Calculated properties

Calculations on AlB2-type zirconium diboride (calculated at 300 K) with DFT-r2SCAN (remark: metallic, and in good metals electrons carry most of the heat; the lattice part leaves out scattering by electrons, so may be too high) yield a Wiedemann–Franz estimate of κe at T = 300 K of 140 W/(m K), a phononic part of the thermal conductivity of 90 W/(m K), a lattice contribution to thermal conductivity in the isotopically pure limit of 130 W/(m K), a polycrystalline lattice thermal conductivity (100 nm grain size) of 31 W/(m K), a phonon thermal diffusivity Dph of 35 mm²/s, a volumetric heat capacity at constant volume of 2.59 MJ/(m³ K) and a heat-capacity-weighted anharmonic linewidth (% of frequency) of 0.30. When it is measured, the thermal conductivity is 56 W/(m K) (hexagonal, ceramic, 298 K). With DFT-r2SCAN, we obtain for Ti₄SiC₂S in P6̄m2 (remark: metallic, and in good metals electrons carry most of the heat) a Wiedemann–Franz estimate of κe at T = 300 K of 25 W/(m K), a Pugh ratio (K/G) of 1.33, a longitudinal sound velocity of 8.93 km s⁻¹, a transverse sound velocity of 5.47 km s⁻¹, a mean sound velocity vm of 6.04 km s⁻¹, a Debye temperature TD of 771 K and a minimum phonon thermal conductivity of 2.0 W/(m K). Calculations on NbPt₂ in Immm (calculated at 300 K) with DFT-r2SCAN (remark: metallic, and in good metals electrons carry most of the heat; the lattice part leaves out scattering by electrons, so may be too high) yield a Wiedemann–Franz estimate of κe at T = 300 K of 59 W/(m K), a phononic part of the thermal conductivity of 9.3 W/(m K), a lattice contribution to thermal conductivity in the isotopically pure limit of 9.3 W/(m K), a polycrystalline lattice thermal conductivity (100 nm grain size) of 6.9 W/(m K), a phonon thermal diffusivity Dph of 3.7 mm²/s, a volumetric heat capacity at constant volume of 2.52 MJ/(m³ K) and a heat-capacity-weighted anharmonic linewidth (% of frequency) of 0.86. Calculations on Nb5Si3 in I4/mcm with DFT-r2SCAN (remark: metallic, and in good metals electrons carry most of the heat) yield a Wiedemann–Franz estimate of κe at T = 300 K of 29 W/(m K), a Pugh ratio (K/G) of 1.53, a longitudinal sound velocity of 7.37 km s⁻¹, a transverse sound velocity of 4.35 km s⁻¹, a mean sound velocity vm of 4.82 km s⁻¹, a Debye temperature TD of 569 K and a minimum phonon thermal conductivity of 1.4 W/(m K). With DFT-r2SCAN, we obtain for La3Pt2CuIn3 in P-62m (remark: metallic, and in good metals electrons carry most of the heat) a Wiedemann–Franz estimate of κe at T = 300 K of 18 W/(m K), a Pugh ratio (K/G) of 2.38, a longitudinal sound velocity of 3.74 km s⁻¹, a transverse sound velocity of 1.94 km s⁻¹, a mean sound velocity vm of 2.17 km s⁻¹, a Debye temperature TD of 225 K and a minimum phonon thermal conductivity of 0.51 W/(m K). Calculations on Pd₃B in Pnma with DFT-r2SCAN (remark: metallic, and in good metals electrons carry most of the heat) yield a Wiedemann–Franz estimate of κe at T = 300 K of 50 W/(m K), a Pugh ratio (K/G) of 3.46, a longitudinal sound velocity of 4.96 km s⁻¹, a transverse sound velocity of 2.26 km s⁻¹, a mean sound velocity vm of 2.55 km s⁻¹, a Debye temperature TD of 326 K and a minimum phonon thermal conductivity of 0.97 W/(m K). Calculations on PdAl in P2₁3 with DFT-r2SCAN (remark: metallic, and in good metals electrons carry most of the heat) yield a Wiedemann–Franz estimate of κe at T = 300 K of 55 W/(m K), a Pugh ratio (K/G) of 2.25, a longitudinal sound velocity of 5.86 km s⁻¹, a transverse sound velocity of 3.10 km s⁻¹, a mean sound velocity vm of 3.46 km s⁻¹, a Debye temperature TD of 424 K and a minimum phonon thermal conductivity of 1.1 W/(m K). Calculations on Ti₃ZnO in Cmcm with DFT-r2SCAN (remark: metallic, and in good metals electrons carry most of the heat) yield a Wiedemann–Franz estimate of κe at T = 300 K of 16 W/(m K), a Pugh ratio (K/G) of 1.63, a longitudinal sound velocity of 7.20 km s⁻¹, a transverse sound velocity of 4.18 km s⁻¹, a mean sound velocity vm of 4.64 km s⁻¹, a Debye temperature TD of 582 K and a minimum phonon thermal conductivity of 1.5 W/(m K). With DFT-r2SCAN, we obtain for SrPdSi₃ in I4mm (remark: metallic, and in good metals electrons carry most of the heat) a Wiedemann–Franz estimate of κe at T = 300 K of 33 W/(m K), a Pugh ratio (K/G) of 1.99, a longitudinal sound velocity of 5.60 km s⁻¹, a transverse sound velocity of 3.07 km s⁻¹, a mean sound velocity vm of 3.42 km s⁻¹, a Debye temperature TD of 385 K and a minimum phonon thermal conductivity of 0.93 W/(m K). In the lab, SrPdSi3 (I4mm) shows a Debye temperature of 359 K (polycrystal, calorimetric, low-temperature heat capacity). With DFT-r2SCAN, we obtain for CaRuCuSi₂ in I4̄m2 (remark: metallic, and in good metals electrons carry most of the heat) a Wiedemann–Franz estimate of κe at T = 300 K of 32 W/(m K), a Pugh ratio (K/G) of 1.81, a longitudinal sound velocity of 6.15 km s⁻¹, a transverse sound velocity of 3.47 km s⁻¹, a mean sound velocity vm of 3.86 km s⁻¹, a Debye temperature TD of 453 K and a minimum phonon thermal conductivity of 1.1 W/(m K). With DFT-r2SCAN, we obtain for TiVAl₆ in P4/mmm (remark: metallic, and in good metals electrons carry most of the heat) a Wiedemann–Franz estimate of κe at T = 300 K of 38 W/(m K), a Pugh ratio (K/G) of 1.17, a longitudinal sound velocity of 8.57 km s⁻¹, a transverse sound velocity of 5.42 km s⁻¹, a mean sound velocity vm of 5.96 km s⁻¹, a Debye temperature TD of 719 K and a minimum phonon thermal conductivity of 1.8 W/(m K). Calculations on MgAl₂Si₂ in P3̄m1 with DFT-r2SCAN (remark: metallic, and in good metals electrons carry most of the heat) yield a Wiedemann–Franz estimate of κe at T = 300 K of 10 W/(m K), a Pugh ratio (K/G) of 1.76, a longitudinal sound velocity of 7.24 km s⁻¹, a transverse sound velocity of 4.11 km s⁻¹, a mean sound velocity vm of 4.57 km s⁻¹, a Debye temperature TD of 509 K and a minimum phonon thermal conductivity of 1.2 W/(m K). With DFT-r2SCAN, we obtain for NbNiB in Cmcm (remark: metallic, and in good metals electrons carry most of the heat) a Wiedemann–Franz estimate of κe at T = 300 K of 26 W/(m K), a Pugh ratio (K/G) of 1.71, a longitudinal sound velocity of 7.48 km s⁻¹, a transverse sound velocity of 4.29 km s⁻¹, a mean sound velocity vm of 4.76 km s⁻¹, a Debye temperature TD of 636 K and a minimum phonon thermal conductivity of 1.8 W/(m K). With DFT-r2SCAN, we obtain for La2AlSi in Amm2 (remark: metallic, and in good metals electrons carry most of the heat) a Wiedemann–Franz estimate of κe at T = 300 K of 8.6 W/(m K), a Pugh ratio (K/G) of 1.56, a longitudinal sound velocity of 4.62 km s⁻¹, a transverse sound velocity of 2.72 km s⁻¹, a mean sound velocity vm of 3.01 km s⁻¹, a Debye temperature TD of 296 K and a minimum phonon thermal conductivity of 0.61 W/(m K). Calculations on FeNi7 in Fm-3m with DFT-r2SCAN (remark: metallic, and in good metals electrons carry most of the heat) yield an electronic thermal conductivity at 300 K from the Wiedemann–Franz law (PBEsol) of 370 W/(m K), a Pugh ratio (K/G) of 2.08, a longitudinal sound velocity of 6.23 km s⁻¹, a transverse sound velocity of 3.37 km s⁻¹, a mean sound velocity vm of 3.77 km s⁻¹, a Debye temperature TD of 509 K and a minimum phonon thermal conductivity of 1.5 W/(m K). With DFT-r2SCAN, we obtain for Ti₄GaC₂P in P6̄m2 (remark: metallic, and in good metals electrons carry most of the heat) a Wiedemann–Franz estimate of κe at T = 300 K of 29 W/(m K), a Pugh ratio (K/G) of 1.41, a longitudinal sound velocity of 8.02 km s⁻¹, a transverse sound velocity of 4.84 km s⁻¹, a mean sound velocity vm of 5.35 km s⁻¹, a Debye temperature TD of 675 K and a minimum phonon thermal conductivity of 1.8 W/(m K).